Computed values

Sr3AgN (space group Pm-3m) was studied in r2SCAN+rVV10, where its elastic shear modulus equals 23.6 GPa, its E-modulus equals 59.7 GPa, its ν equals 0.26, its ρ equals 4.56 g/cm3, its incompressibility K equals 42.1 GPa and its A^U equals 0.39.
Within r²SCAN, Sr2GaGe (space group P2_1/m) is found to have an elastic shear modulus of 28.9 GPa, an E-modulus of 69.2 GPa, a ν of 0.20, a ρ of 4.42 g/cm3, an incompressibility K of 38.1 GPa and an A^U of 0.15.
Within r²SCAN, La2CdO (space group Cmcm) is found to have an elastic shear modulus of 31 GPa and an E-modulus of 81 GPa.
C2H4CuN8O2 (space group P-1) was studied in r2SCAN+rVV10, where its elastic shear modulus equals 15.7 GPa, its E-modulus equals 41.6 GPa, its ν equals 0.32, its ρ equals 2.45 g/cm3, its incompressibility K equals 29.9 GPa and its A^U equals 3.6.
Within r²SCAN, Sc2Pd4In3 (space group P-3m1) is found to have an elastic shear modulus of 27.7 GPa, an E-modulus of 77.0 GPa, a ν of 0.39, a ρ of 8.77 g/cm3, an incompressibility K of 116 GPa and an A^U of 7.0.
Within r²SCAN, Li5ReO5 (space group C2/m) is found to have an elastic shear modulus of 69 GPa and an E-modulus of 172 GPa.
TbRuGa3 (space group Pm-3m) was studied in r²SCAN, where its elastic shear modulus equals 66.4 GPa, its E-modulus equals 169 GPa, its ν equals 0.27, its ρ equals 8.96 g/cm3, its incompressibility K equals 122 GPa and its A^U equals 0.40.
Within r²SCAN, HfZr3N (space group Pmn2_1) is found to have an elastic shear modulus of 64 GPa and an E-modulus of 165 GPa.
Y2IrZn (space group Fm-3m) was studied in r²SCAN, where its elastic shear modulus equals 40.0 GPa, its E-modulus equals 106 GPa, its ν equals 0.33, its ρ equals 8.64 g/cm3, its incompressibility K equals 101 GPa and its A^U equals 0.02.
La5P4S (space group I4/mmm) was studied in r2SCAN+rVV10, where its elastic shear modulus equals 48.1 GPa, its E-modulus equals 120 GPa, its ν equals 0.25, its ρ equals 5.20 g/cm3, its incompressibility K equals 80.2 GPa and its A^U equals 0.83.
ScZr2Ga9 (space group P4/mmm) was studied in r²SCAN, where its elastic shear modulus equals 36.4 GPa, its E-modulus equals 97.1 GPa, its ν equals 0.33, its ρ equals 6.95 g/cm3, its incompressibility K equals 97.2 GPa and its A^U equals 0.03.
Within r²SCAN, A15 Nb3Te is found to have an elastic shear modulus of 92 GPa and an E-modulus of 235 GPa.
Mn5Ga2Al (space group I4/mmm) was studied in r²SCAN, where its elastic shear modulus equals 62 GPa.
Sc3Rh2Pd (space group P4/mmm) was studied in r²SCAN, where its elastic shear modulus equals 50.6 GPa, its E-modulus equals 135 GPa, its ν equals 0.34, its ρ equals 7.28 g/cm3, its incompressibility K equals 139 GPa and its A^U equals 0.15.
La3Ti2TaO11 (space group Pmc2_1) was studied in r²SCAN, where its elastic shear modulus equals 70.5 GPa, its E-modulus equals 181 GPa, its ν equals 0.29, its ρ equals 6.51 g/cm3, its incompressibility K equals 132 GPa and its A^U equals 0.83.
Within r2SCAN+U, kagome-staircase nickel orthovanadate is found to have an elastic shear modulus of 71 GPa and an E-modulus of 182 GPa.
Cs2MoS4 (space group Pnma) was studied in r2SCAN+rVV10, where its elastic shear modulus equals 9.2 GPa, its E-modulus equals 23.4 GPa, its ν equals 0.27, its ρ equals 3.55 g/cm3, its incompressibility K equals 17.1 GPa and its A^U equals 0.12.
Within r²SCAN, ScRhIrSi2 (space group I-4m2) is found to have an elastic shear modulus of 95.2 GPa, an E-modulus of 244 GPa, a ν of 0.28, a ρ of 8.49 g/cm3, an incompressibility K of 188 GPa and an A^U of 0.30.
Mn2AlGe (space group P4/mmm) was studied in r²SCAN, where its elastic shear modulus equals 70 GPa and its E-modulus equals 170 GPa.
Within r²SCAN, InGeIrO6 (space group P-31c) is found to have an elastic shear modulus of 82.4 GPa, an E-modulus of 215 GPa, a ν of 0.31, a ρ of 7.88 g/cm3, an incompressibility K of 178 GPa and an A^U of 0.27.
Pd8AgGa2 (space group C2/m) was studied in r²SCAN, where its elastic shear modulus equals 42.6 GPa, its E-modulus equals 117 GPa, its ν equals 0.38, its ρ equals 11.1 g/cm3, its incompressibility K equals 159 GPa and its A^U equals 1.5.
Within r²SCAN, Cr5Se8 (space group C2/m) is found to have an elastic shear modulus of 25 GPa and an E-modulus of 62 GPa.
La3Mn2N5 (space group Immm) was studied in r²SCAN, where its elastic shear modulus equals 87 GPa and its E-modulus equals 219 GPa.
Bi6IrO12 (space group R-3) was studied in r²SCAN, where its elastic shear modulus equals 26 GPa and its E-modulus equals 71 GPa.
WMoRuRh (space group Pmmm) was studied in r²SCAN, where its elastic shear modulus equals 144 GPa, its E-modulus equals 374 GPa, its ν equals 0.30, its ρ equals 13.8 g/cm3, its incompressibility K equals 307 GPa and its A^U equals 1.1.
zincblende mercury telluride was studied in r2SCAN+rVV10, where its elastic shear modulus equals 13.2 GPa, its E-modulus equals 36.1 GPa, its ν equals 0.36, its ρ equals 7.84 g/cm3, its incompressibility K equals 43.2 GPa and its A^U equals 1.3. In experiments on HgTe (F-43m), the shear modulus is 14.7 GPa, the Young's modulus is 39.4 GPa (290 K, Hill average from single-crystal stiffnesses), the Poisson's ratio is 0.344 (isotropic average of measured elastic constants), the density is 8.07 g/cm³ (zincblende) and the bulk modulus is 42.3 GPa (zincblende).
Within r2SCAN+rVV10, Ba2AlSbTe5 (space group Cmc2_1) is found to have an elastic shear modulus of 14.0 GPa, an E-modulus of 36.8 GPa, a ν of 0.32, a ρ of 5.52 g/cm3, an incompressibility K of 33.3 GPa and an A^U of 3.2.
C12H10O2PbS2 (space group P2_1/c) was studied in r2SCAN+rVV10, where its elastic shear modulus equals 11.2 GPa, its E-modulus equals 29.5 GPa, its ν equals 0.32, its ρ equals 2.65 g/cm3, its incompressibility K equals 23.4 GPa and its A^U equals 2.6.
Ta3B4 (space group Immm) was studied in r²SCAN, where its elastic shear modulus equals 225 GPa, its E-modulus equals 542 GPa, its ν equals 0.21, its ρ equals 13.5 g/cm3, its incompressibility K equals 309 GPa and its A^U equals 0.12. Measurements on Ta3B4 (Immm) find a density of 13.6 g/cm³ (δ, orthorhombic, theoretical density).
Sc4Ru3Ga (space group R-3m) was studied in r²SCAN, where its elastic shear modulus equals 52.1 GPa, its E-modulus equals 139 GPa, its ν equals 0.33, its ρ equals 6.84 g/cm3, its incompressibility K equals 135 GPa and its A^U equals 0.27.
YPdPtIn (space group P-6m2) was studied in r²SCAN, where its elastic shear modulus equals 37.8 GPa, its E-modulus equals 103 GPa, its ν equals 0.36, its ρ equals 10.4 g/cm3, its incompressibility K equals 121 GPa and its A^U equals 0.06.
Ni4Zn3Ga2 (space group C2/m) was studied in r²SCAN, where its elastic shear modulus equals 57.2 GPa, its E-modulus equals 153 GPa, its ν equals 0.34, its ρ equals 8.77 g/cm3, its incompressibility K equals 160 GPa and its A^U equals 3.1.